Computed values

BaCa2S3 [Immm] by r²SCAN -> lowest Γ-point phonon frequency excluding acoustic modes (imaginary reported as negative) 89.35 1/cm, mean high-frequency relative permittivity 4.544, n_∞ (orientational average) 2.132
Ir4NiPd3Si4 [I-42m] by r²SCAN -> lowest Γ-point phonon frequency excluding acoustic modes (imaginary reported as negative) 45.40 1/cm
tetragonal BaO4W, (001) plane strained biaxially by +3% by r²SCAN -> lowest Γ-point phonon frequency excluding acoustic modes (imaginary reported as negative) 68.61 1/cm, mean high-frequency relative permittivity 3.217, n_∞ (orientational average) 1.794, n_e − n_o -0.001; vs observed: unstrained BaO4W (I41/a): refractive index 1.84
H3BOF4 [P-1], at 4.5 GPa by rVV10 -> lowest Γ-point phonon frequency excluding acoustic modes (imaginary reported as negative) 101.3 1/cm